Simulation summary

r²SCAN gives RbMgAgTe2 [I-4m2] (on the lattice of CsMgAgTe2) an average nearest-neighbor distance of 3.095 Å and an average distance from the Rb site to its 8 nearest neighbors of 3.976 Å.
r²SCAN predicts that tetragonal Sn₄AuPt₃Ba₂ [P4̄m2] has a spectral width of the hyperbolic regime of 0.00 eV and an average interband dielectric loss factor ε″ over the 800–2500 nm band of 33.
r²SCAN predicts that triclinic WCuO₄ [P1̄] (temp. 300 K) has an upper cut-off frequency enclosing 50% of the integrated spectral thermal conductivity κ(ω) for 100 nm grains of 64 1/cm and an upper cut-off frequency enclosing 90% of the integrated spectral thermal conductivity κ(ω) for 100 nm grains of 251 1/cm.
r²SCAN predicts that 121Sb Mössbauer spectroscopy of half-Heusler PtLuSb [F4̄3m] has a Sb isomer shift relative to InSb of 1.78 mm/s and an eQV_zz(Sb) of 0.00 mm/s.
r2SCAN+U predicts that Zn2Ni11O13 [Immm] has a density-of-states mass of conduction electrons of 0.31 m0, an electron effective density of states (Nc) at room temperature of 4.4e+18 cm^-3, a spacing of the two lowest conduction bands in the spin channel of the CBM of 0.41 eV, a hole effective mass m_h* of 2.7 m0, a valence-band density-of-states effective mass of 6.1 m0 and an effective valence band density of states (300 K) of 3.8e+20 cm^-3.
r2SCAN+SOC predicts that Mg5C [R-3m] (remark: doubtful: it includes the strain energy of another functional's geometry) has a formation enthalpy of 0.2 eV/atom.
r²SCAN predicts that orthorhombic Mo₅NbTi [Fmm2] has a d_max from Ti to its first coordination shell of 3.296 Å.
SevenNet-l3i5+D3(BJ) (machine-learned potential) gives orthorhombic C₁₂H₈O₄S₄ [C222₁] ((001) biaxial strain, ε = +1.2%) a mean atomic volume of 11 Å³/atom. When unstrained C12H8O4S4 (C2221) is measured, the volume is 11.22 Å³/atom (293 K, diffraction).
r2SCAN+rVV10 predicts that tetragonal Ga₂SbS₄ [I4/m] has a net magnetization of 0.0 μ_B/atom.
r²SCAN gives monoclinic Sc₆BSe₅ [C2/m] a scandium 3d occupation number per atom of 1.8, a Sc 3d-band center vs. E_F (occupied states) of -3.10 eV, a boron 2p occupation number per atom of 2.8, a B 2p-band center vs. E_F (occupied states) of -1.86 eV, a selenium 4p occupation number per atom of 4.8 and a Se 4p-band center vs. E_F (occupied states) of -4.80 eV.
r²SCAN gives monoclinic ordered InP₀.₅Sb₀.₅ [C2/m] (remark: doubtful: it includes the strain energy of another functional's geometry) a formation enthalpy of -0.1 eV/atom.
r2SCAN+SOC gives Cr2Pt9Ge [P4/mmm] a spin-only magnetisation of 0.42 T.
r²SCAN gives monoclinic Ga₂MgF₆(111̄) [C2/c] (terminated by a half layer of Ga₂F₂, with Ga beneath) a surface energy of 0.4 J m-2.
HSE06+D3(BJ) gives Sr2SnI6 [C2/m] (-1.5% biaxial strain in the (001) plane) a lowest zone-center optical phonon frequency (negative if imaginary) of 19.25 1/cm.
vdW-DF2 predicts that hexagonal InZnCa(101̄0) [P6̄2m] (12.6 Å slab) (remark: doubtful: it includes the strain energy of another functional's geometry) has a surface energy of 0.5 J m-2.
r²SCAN predicts that rhombohedral MoTiC₂ [R3̄m] has a shear modulus of 219 GPa and a Young's modulus E of 531 GPa.
r²SCAN predicts that tetragonal In₅Ti₂ [P4/mbm] has a PDOS(E_F) of titanium 3d orbitals per eV per atom of Ti of 0.75, a PDOS(E_F) of indium 5s orbitals per eV per atom of In of 0.032 and a PDOS(E_F) of indium 5p orbitals per eV per atom of In of 0.17.
r²SCAN predicts that triclinic Sn₈PdNi₇ [P1̄] has a shear modulus of 49 GPa and a Young's modulus E of 129 GPa.
MS1 gives tetragonal Al₈In(100) [I4/mmm] (4.4 Å slab) (remark: doubtful: it includes the strain energy of another functional's geometry) a surface energy of 1.0 J m-2.
r2SCAN+U+rVV10 predicts that CsMo3Br3Cl4 [P-31c] has a hole effective mass in the ab plane of 23 m0 and an effective mass of holes in the c direction of 5.6 m0.
r2SCAN+rVV10 gives rhombohedral Ce₃LiK₄Se₈ [R3̄m] a closest Ce–Se contact distance of 2.88 Å, a closest Li–Se contact distance of 2.94 Å and a closest K–Se contact distance of 3.26 Å.
r2SCAN+rVV10 with HSE06 band edges predicts that a Pm-on-Mo substitution in hexagonal MoSeS [P6̄m2] (Wyckoff site 1a, (x, y, z) = (0, 0, 0), atomic chemical potentials minimizing the defect formation energy) (remark: further charges may be stable) has a defect formation energy of the 0 charge state for E_F at the valence band edge of 4.43 eV and a defect formation energy of the -1 charge state for E_F at the valence band edge of 4.51 eV.
HSE predicts that the (10-10) surface of CaAl2Si2-type BaMg2As2 [P-3m1] (ending in half a plane of Ba over MgAs, from the bulk band edges) has a surface EA of 1.5 eV.
r²SCAN predicts that cubic AlZnAu₂ [Fm3̄m] has a shear modulus of 17 GPa and a Young's modulus E of 48 GPa.